trigonal HgSe2 (P3121) | r2SCAN | atomic volume: 28.0 A^3/atom
monoclinic Ba2Cu4Zn5 (C2/m) | PET-OMat-S (machine-learned potential) | atomic volume: 21.2 A^3/atom
tetragonal SrAu9Zn2 (I41/amd) | r2SCAN | atomic volume: 18.9 A^3/atom
orthorhombic Rb2AgMnS4 (Fddd) | r2SCAN+rVV10 | atomic volume: 26.8 A^3/atom
tetragonal LaAgOSe (P4/nmm) | PBEsol+D3 | atomic volume: 18.9 A^3/atom
tetragonal MgNiCu2 (I4/mmm) | r2SCAN | atomic volume: 12.5 A^3/atom
tetragonal BaSr2Ge4Se (I4/mcm) | r2SCAN+rVV10 | atomic volume: 28.3 A^3/atom
orthorhombic In2NpBr3F3 (Imm2) | r2SCAN | atomic volume: 22.7 A^3/atom
Li2AgCaF8 (C2/m) | r2SCAN | atomic volume: 12.6 A^3/atom
orthorhombic InNpO4 (Cmmm) | r2SCAN+U | atomic volume: 13.8 A^3/atom
rhombohedral Nb2Fe3Ru (R-3m) | r2SCAN | atomic volume: 14.2 A^3/atom
monoclinic Hg3VSe2F6 (C2/m) | r2SCAN+U+rVV10 | atomic volume: 17.2 A^3/atom
Sn3SiO8 (C2) | PBEsol | atomic volume: 21.2 A^3/atom
hexagonal Mg4Pt2GaGe (P-6m2) | r2SCAN | atomic volume: 17.6 A^3/atom
monoclinic Pd6Cu3Al (P21/m) | r2SCAN | atomic volume: 13.8 A^3/atom
triclinic C13H14N2O3S (P-1) | r2SCAN+rVV10 | atomic volume: 9.4 A^3/atom
trigonal MgIr2Sn2 (P-3m1), +1.5% biaxial strain in the (11-20) plane | PBEsol | atomic volume: 18.9 A^3/atom
tetragonal Y3CBi (P4/mbm) | r2SCAN | atomic volume: 23.8 A^3/atom
tetragonal Y2ScPt2 (P4/mbm) | r2SCAN | atomic volume: 22.5 A^3/atom
monoclinic MnGa2F6 (C2/c) | r2SCAN+U | atomic volume: 14.9 A^3/atom
tetragonal CdPbSeTe (P4/nmm) | MACE-MPA-0 (machine-learned potential) | atomic volume: 30.6 A^3/atom
hexagonal PtAg (P-6m2) | r2SCAN | atomic volume: 16.1 A^3/atom
orthorhombic tin monoxide (Pbcm) | rev-vdW-DF2 | atomic volume: 18.2 A^3/atom [lab value: SnO (P4/nmm): volume 17.48 Å³/atom (diffraction)]
monoclinic sodium trihydrogen selenite (P21/c) | r2SCAN | atomic volume: 12.0 A^3/atom